Task: estimate the WC result for W2TeO9 (Cmmm) (+4.5% shear strain between [100] and [001]) (remark: doubtful).
Answer: electron effective mass m* 0.20 mₑ

Q: What does DFT-PBE give for the antiperovskite InSc3N(310) surface?
A: The surface energy is 1.6 J m-2.

Q: What does r2SCAN+rVV10 give for SnNb2Sb3 (Fmm2, #42)?
A: The ΔEf is -0.3 eV per atom.

Task: estimate the DFT-r2SCAN result for Ni6MnGe4Si2 (P6/mmm, #191).
Answer: largest atom-resolved magnetic moment 3.74 μ_B, saturation magnetic polarisation Js 0.00 T, magnitude of the spin polarisation of the Fermi-level density of states 0.0 % and magnetic energy difference ΔE = E_other − EFM (lowest-energy other order) -82 meV per magnetic atom

Task: estimate the r2SCAN+rVV10 result for Hg2GeSe4 (I-42m, #121).
Answer: hole effective mass in the heaviest direction 0.78 mₑ, energy separation to the next band at the valence band maximum 0.00 eV, minimum CB to CB+1 separation ΔE_min around the CBM 1.51 eV and minimum VB1–VB2 splitting over states near the VBM 0.00 eV

Task: estimate the a learned potential, quasi-harmonic to first order, on a structure that the potential relaxed and DFT didn't result for Tc4BaSb12 (Im-3, #204).
Answer: mean linear thermal expansivity at 300 K calculated with a machine-learned force field (MLFF) 9.7 10⁻⁶/K, mean αL (ML potential, 300–1000 K) 10.0 10⁻⁶/K, MLIP-predicted mode-averaged Gruneisen parameter at T = 300 K 1.70, (∂P/∂T)_V at 300 K from a machine-learned interatomic potential 2.76 MPa/K, axial thermal expansivity along a at T = 300 K using a machine-learned force field 9.7 10⁻⁶/K and MLIP-predicted axial thermal expansion coefficient αb at 300 K 9.7 10⁻⁶/K

Q: What does r2SCAN+rVV10 give for Rh2RbH7 (Cmmm, #65)?
A: The calculated bandgap energy is 0.0 eV.

Task: estimate the DFT-r2SCAN result for Al3RuSc2 (P63/mmc, #194).
Answer: ΔEf -0.7 eV per atom

Task: estimate the a learned potential, at 300 K with vibrations, on a structure that the potential relaxed and DFT didn't result for PbSr2Na2O5 (P-1, #2).
Answer: volume at 300 K from a machine-learned potential including vibrational effects 15.17 Å^3/atom

Task: estimate the r2SCAN+U result for CrRuO4 (Cmmm).
Answer: calculated bandgap energy 0.0 eV

Q: What does DFT-r2SCAN give for O3-RhNaO2 ((11-20) biaxial strain, ε = +1%)?
A: The calculated bandgap energy is 1.6 eV.
Experiment gives unstrained RhNaO2 (R-3m) a band gap of 1.8 eV (298 K, UV-vis diffuse reflectance).

Task: estimate the rev-vdW-DF2 result for TiSiTe2 (Pmm2, #25).
Answer: lowest optical phonon frequency at Γ (imaginary shown as negative) -46.63 1/cm

Task: estimate the DFT-r2SCAN result for PdTlF6 (P42/m, #84).
Answer: mass density 7.41 g/cc and E_coh per atom 3.10 eV per atom

Q: What does the Bethe-Salpeter equation (on r2SCAN's bands) give for Cs3H3S (Pmm2, #25)?
A: The lowest singlet exciton binding energy from the Bethe–Salpeter equation is 0.949 eV, the energy of the first bright exciton relative to the lowest singlet exciton is 27 meV, the energy difference ΔE between the first non-dark singlet state and the lowest singlet state is 27 meV, the first bright exciton's total oscillator strength is 0.46 per nm³, the f_osc (first bright exciton, optimal polarization) is 1.4 per nm³ and the singlet–triplet exchange splitting of the lowest exciton is 307.9 meV.

Q: What does optB88-vdW give for PbCl2 (lead dichloride) (Fm-3m, #225) (lattice fixed to that of BaCl2)?
A: The electron effective mass m* is 0.55 mₑ.

Q: What does DFT-PBEsol give for rock-salt LiCl (Fm-3m) (+2.4% biaxial strain in the (001) plane)?
A: The strain energy is 3.389 meV/atom and the average of the two in-plane principal stresses (tension taken as positive) is 1.459 GPa.